DFT results

Compound  Space group  Case  Theory  Remark  Result  measured
L12 TaCo3  Pm-3m  +2% uniaxial strain along [001], other dimensions held  DFT (PBEsol)  -  phonon resistivity ρ_ph perpendicular to c at T = 300 K 12.99 uOhm cm; c-axis electron-phonon resistivity at 300 K 12.60 uOhm cm; electron-phonon mass enhancement parameter λ 0.189; electronic mean free path at T = 300 K 8.740 nm  -
CaYbMg4Bi4 intermetallic  C2/m, #12  on the lattice of SrYbMg4Bi4  DFT (PBEsol)  4f levels left out  reciprocal of the direction-averaged inverse hole effective mass 0.080 m₀  -
Li3Al2Nb3O12 (lithium aluminum niobium oxide)  R3, #146  gap: HSE06, wavelength: 589, thickness: 500  an independent-particle absorption spectrum (r2SCAN, shifted to HSE06's gap)  -  calculated absorption onset offset E_onset − E_g 0.09 eV; index of refraction n for 589 nm light 2.16; birefringence at 589 nm 0.009  -
CrSbO4  I41md, #109  start: HSE06  G0W0@HSE06  -  bandgap from single-shot GW on top of HSE06 3.33 eV; minimum spin-conserving direct band gap (HSE06+G0W0) 3.95 eV; CBM spin splitting ΔE_CBM (G₀W₀/HSE06) 0.00 eV; exchange splitting of the valence band maximum from G0W0 on top of HSE06 0.00 eV  -
CuAuI2 (copper gold iodide)  C2/m, #12  -  r2SCAN+rVV10  -  calculated density 7.03 g/cm3; cohesive energy of the solid 2.77 eV/atom  -
Na2Cu2TeO6  C2/m  -  DFT (r2SCAN)  -  calculated density 4.88 g/cm3; energy relative to competing phases -8 meV atom⁻¹; cohesive energy of the solid 3.94 eV/atom  -
Au  Fm-3m  -  DFT (LDA)  -  atomic volume 16.8 Å³ per atom  volume = 16.88 Å³/atom (293 K, diffraction)
Sc2AsSe  P4/mmm, #123  -  DFT (r2SCAN)  -  modulus of rigidity 61 GPa; tensile modulus 149 GPa  -
Cs3KH4 (cesium potassium hydride)  Pm-3m, #221  -  DFT (LDA)  -  n_e − n_o 0.000  -
BaGaAl3 intermetallic  I4mm, #107  wavelength: 250, thickness: 10  DFT (PBEsol)  -  smallest principal value of ħω_p 2.57 eV; intermediate principal plasma energy normalized to the largest 1; reflectivity at 250 nm 68 %; −ε′/ε″ (250 nm) 1.47; L* 84; a* value -1  -
Ba(OH)2·H2O  Pmc21, #26  -  hybrid DFT (HSE06)  -  calculated min. direct gap 6.21 eV  -
HfMoSn4  P4/nbm  -  DFT (r2SCAN)  -  calculated density 9.21 g/cm3; energy relative to competing phases 43 meV atom⁻¹; cohesive energy of the solid 4.26 eV/atom; density of states at the Fermi level 0.54 per eV per atom  -
Sn2GeSi  P-4m2  -  DFT (PBEsol)  -  atomic volume 27.8 Å³ per atom  -
layered LiRhO2  -  -  DFT (PBE)  -  frequency of the lowest Γ-point optical mode (negative values denote imaginary frequencies) 131.0 cm⁻¹  -
rock salt ZrN  Fm-3m, #225  -  PET-OMAD-S (machine-learned potential)  -  Hill shear modulus 134.1 GPa; E_VRH 339.0 GPa; stiffness matrix element C11 530.3 GPa; stiffness matrix element C12 94.74 GPa; stiffness matrix element C44 95.85 GPa; ν_H 0.265  shear modulus = 160 GPa, Young's modulus = 510 GPa (fcc), C11 = 471 GPa (295 K, neutron scattering), C12 = 88 GPa (rock salt), C44 = 138 GPa (rock salt), Poisson's ratio = 0.22 (sound velocity)
AgAl  I41/amd  -  DFT (PBEsol)  -  θ_D from elastic constants 189.1 K  -
LiPbP  P63/mmc  -  r2SCAN+rVV10  -  total magnetic moment per atom 0.00 μ_B/atom  -
hexagonal InGaO3  -  at 3 GPa  HSE06@PBE  -  calculated energy band gap 3.28 eV  InGaO3 (β-Ga2O3 type, C2/m) at ambient pressure: band gap = 3.3 eV (approximate)
CsRbBr6 (cesium rubidium bromide)  P21, #4  -  DFT (r2SCAN)  -  ΔE_f -1.08 eV/atom  -
bowieite (Rh2S3)  -  -  hybrid DFT (HSE06)  -  calculated min. direct gap 1.15 eV  band gap = 0.8 eV (300 K, thermal activation)
stishovite (SiO2)  P42/mnm  +2% uniaxial strain along [110]  PBEsol+D3(BJ)  -  atomic volume 7.9 Å³ per atom  unstrained SiO2 (P42/mnm): volume = 7.77 Å³/atom (diffraction)
NaGaF4 (sodium gallium fluoride)  I41/a, #88  -  r2SCAN0  -  total magnetic moment per atom 0.00 μ_B/atom  -
ScBrF2  P4/mmm, #123  -  DFT (r2SCAN)  -  total magnetic moment per atom 0.00 μ_B/atom  -
infinite-layer CaCuO2  -  u: 12.0, double counting: fixed, kelvin: 600  PBEsol+DMFT at 600 K with U = 12 eV and a fixed double counting, paramagnetic  -  DMFT-calculated electronic gap of the paramagnet 0.0 eV; mass enhancement m*/m from DFT+DMFT 2.7; DMFT-calculated electronic heat capacity coefficient per f.u. 5.1 mJ/(mol K²); largest long-lived local moment along one axis in paramagnetic DMFT 0.3 μ_B; largest single-axis instantaneous local moment from dynamical mean-field theory 0.81 μ_B  CaCuO2 (P4/mmm): band gap = 1.5 eV
Si: silicon with 3 B added and 4 Si removed, in charge state −1, structure d7fa20  -  -  Ours   (PBEsol)  -  E − E_start -0.84 eV  -
Bi4Se3Te3  C2  -  DFT (PBEsol)  -  calculated density 7.904 g/cm3; average distance from each atom to its closest neighbor 2.858 Å; a-axis length 11.08 Å; lattice constant b 7.697 Å; lattice parameter c 7.486 Å; β (conventional cell) 106.6 degrees  -
NaYbS2 (sodium ytterbium sulfide)  R-3m, #166  -  DFT (PBEsol)  -  static ε_r 13.1  -
Rb(ClO4)He  F-43m, #216  -  DFT (r2SCAN)  -  ε_∞ (r2SCAN) 2.09  -
Hf2Pd intermetallic  I4/mmm, #139  -  DFT (r2SCAN)  -  basal-plane ρλ 11.98 10⁻¹⁶ Ω m²; c-axis resistivity scaling figure of merit (ρ_0λ) 12.39 10⁻¹⁶ Ω m²  -
HfZrC2 (hafnium zirconium carbide)  I41/amd, #141  -  AM05  -  atomic volume 12.5 Å³ per atom  -
GaSb grown in a hydrogen ambient (10^−1 bar, 690 °C, anion share 0.5) with Mg at a doping level of 10^19 cm⁻³ and given a post-growth anneal at 450 °C  -  -  Ours   (r2SCAN)  -  log₁₀ of the free-hole density n_h in cm⁻³ 19.13; log10 of the compensating charge concentration in cm⁻³ 12.55; log10 of the solid solubility limit in atoms/cm³ 19.97; chemical-potential supersaturation -0.331 eV  -
Li2O  Fm-3m  -2% biaxial strain in the (001) plane  hybrid DFT (HSE06)  -  calculated minimum direct band gap 7.412 eV  -